At the r2SCAN+rVV10 with HSE06 band edges level, a N-for-Se substitution in SrRa2Se3 in P-3m1, trigonal (site 1b at 0 0 0.5, in the growth that favours it most) shows a charge-state +2 formation energy (E_F at the VB maximum) of 0.32 eV, a charge-state 0 formation energy (E_F at the VB maximum) of 1.74 eV and a charge-state -1 formation energy (E_F at the VB maximum) of 3.60 eV.
At the r²SCAN level, TaKSiS5 in P-1, triclinic shows a principal component of the electric field gradient at the potassium site of 0.51 ×10²¹ V/m², a K quadrupolar asymmetry parameter η_Q of 0.70, a magnitude of C_Q(K) of 0.749 MHz, a highest pure quadrupole resonance frequency of potassium of 0.404 MHz, a principal component of the electric field gradient at the tantalum site of 11.6 ×10²¹ V/m² and a Ta quadrupolar asymmetry parameter η_Q of 0.17.
At the r²SCAN level, Cs2BrClF8 in Immm shows a hull distance of 23 meV atom⁻¹, a cohesive energy E_c of 2.57 eV atom⁻¹ and a calculated density of 3.86 g/cm^3.
At the G0W0@PBE level, orthorhombic PbSrO3 in Pnma, orthorhombic (on the r2SCAN structure) shows a theoretical direct band gap of 1.42 eV. As measured, it has a band gap of 1.76 eV (optical).
According to HSE06 + spin-orbit coupling, electron carriers in TiPb9O11 in P4, tetragonal has a 900 K Seebeck coefficient when doped to 1e+18 carriers per cubic centimeter of -593 uV/K, a 900 K Seebeck coefficient when doped to 1e+19 carriers per cubic centimeter of -396 uV/K, a 900 K Seebeck coefficient when doped to 1e+20 carriers per cubic centimeter of -211 uV/K and a 900 K Seebeck coefficient when doped to 1e+21 carriers per cubic centimeter of -77 uV/K.
At the r2SCAN with HSE06 band edges level, a MoRh3/GaN(0001) Schottky contact (remark: this method failed its lab check) shows an E_c − E_F at the interface of 1.56 eV and an E_F − E_v at the interface of 1.60 eV.
At the r2SCAN+rVV10 level, SrCaAg2Br6 in R3 shows a mean Bader atomic volume of silver of 20.3 Å^3, a mean Bader atomic volume of strontium of 19.6 Å^3, a mean Bader atomic volume of calcium of 13.9 Å^3 and a mean Bader atomic volume of bromine of 37.7 Å^3.
According to r²SCAN, Mo2Bi3AsO12 in P1, triclinic has a magnetic moment of 0.0 μB per atom.